First-principles data

Task: estimate the B3LYP result for cubic CaZrO3 (Pm-3m).
Answer: lattice constant a 4.132 Å
When CaZrO3 (Pm-3m) is measured, a = 4.02 Å (diffraction).

Q: What does PBEsol give for tetragonal MoAu₄Ni₃ (I4/mmm) (at 6 GPa)?
A: The lattice constant a is 3.832 Å, the lattice constant c is 15.13 Å, the density is 15.85 g/cm³, the mean distance to the nearest neighbour is 2.648 Å and the mean distance from the Au site to its 12 nearest neighbours is 2.698 Å.